Simulation summary

tetragonal HfNbC2 (hafnium niobium carbide) [P4/mmm], 1/1 superlattice; PBE; density of states N(E) averaged over approximately EF ± 0.4 eV: 0.288 states/eV per atom
tetragonal InNaSi2As4 [I-4]; r2SCAN+rVV10; volume: 24 Å3/atom
cubic Cs2NaGdCl6 (cesium sodium gadolinium chloride) [Fm-3m]; r2SCAN+rVV10; heat of formation: -2.5 eV/atom; vs experiment: formation enthalpy = -2380 kJ/mol, or -2.467 eV/atom (ideal cryolite (elpasolite), cubic, single crystal, 298 K, solution calorimetry with thermochemical cycle)
hexagonal Fe2Mo3N6 (iron molybdenum nitride) [P63/mcm]; r²SCAN; density: 7.15 g/cm3; energy relative to the most stable decomposition products: 21 meV per atom; cohesive energy: 5.40 eV/atom; DOS at the Fermi level: 0.04 per eV per atom
trigonal PtNiAl3 intermetallic [P3m1]; PBEsol; heat of formation: -0.8 eV/atom
rhombohedral CsLuS2 (cesium lutetium sulfide) [R-3m]; PBE; directional harmonic mean hole mass ⟨1/mh*⟩⁻¹: 0.520 m₀
tetragonal PbHBr [P4/nmm]; r2SCAN+rVV10; net magnetization: 0.0 μB per atom
tetragonal Co3Ni4Cu intermetallic [I4/mmm]; r²SCAN; heat of formation: 0.0 eV/atom
monoclinic MgZn3Ti2O8 (magnesium zinc titanium oxide) [C2/c]; PBE0; volume: 11 Å3/atom
β-Zr [Im-3m]; PBE; density of states N(E) averaged over approximately EF ± 0.2 eV: 1.819 states/eV per atom; Fermi-surface average of vF: 4.014 10⁵ m/s; Drude plasma energy ħω_p averaged over directions: 6.361 eV; orientation-averaged ρλ product: 5.706 10⁻¹⁶ Ω m²; energy with respect to the hexagonal close-packed structure: 82.98 meV per atom
rhombohedral CsYTe2 (cesium yttrium telluride) [R-3m]; r2SCAN+rVV10; Fröhlich αe: 1.93; Eb of the large electron polaron: 38.7 meV; mode-averaged longitudinal polar-optical phonon energy: 20 meV; static dielectric constant ε0 in the Fröhlich polaron model: 11.4
Li-doped CuGaSe2 (10^19 cm⁻³) grown at 400 °C with an anion share of 1 and a Cu share of 1; VASP (PBEsol with hybrid band edges); thermal ionisation energy of the acceptor: 0.0408 eV; compensating charge density (log10 of the value in cm⁻³): 19.02; supersaturation Δμ: -0.359 eV
GaGeP [P3m1]; r²SCAN; effective mass of electrons: 0.19 m₀
Tl3VSe4 [I-43m]; HSE06; computed smallest direct gap: 2.30 eV
K2VOF5 [I4mm]; HSE06; computed E_gap: 4.9 eV
orthorhombic SrBaSbH [Cmcm]; HSE06; volume: 32 Å3/atom
hexagonal BaI2; at 0 K, r2SCAN+rVV10; maximum rij^S: 0.83 pm/V; largest n³r at constant strain: 7.1 pm/V; clamped (n³r/ε)_max with ε along the field: 0.70 pm/V
rhombohedral Cs5AuP2 (cesium gold phosphide) [R-3m]; r2SCAN+rVV10; heat of formation: -0.5 eV/atom
orthorhombic Y2Co2In intermetallic [Cmmm]; r²SCAN; volume: 21 Å3/atom
monoclinic Ba2PdUO6 (barium palladium uranium oxide) [C2/m]; r2SCAN+rVV10; computed smallest direct gap: 1.33 eV
cubic Ba4S3O [Pm-3m]; PBEsol; effective mass of electrons: 0.44 m₀
B2 AuZn [Pm-3m]; WC; volume: 15 Å3/atom; vs experiment: volume = 15.48 Å³/atom (diffraction)
tetragonal Ag2ReI6 (silver rhenium iodide) [I4/mmm]; r2SCAN+rVV10; largest local moment: 2.03 μB; magnetisation μ0M: 0.00 T; FM stabilisation energy against the most favourable competing order: -20 meV per magnetic atom
rhombohedral AgPbF3 (silver lead fluoride) [R3c]; r2SCAN+rVV10; heat of formation: -2.0 eV/atom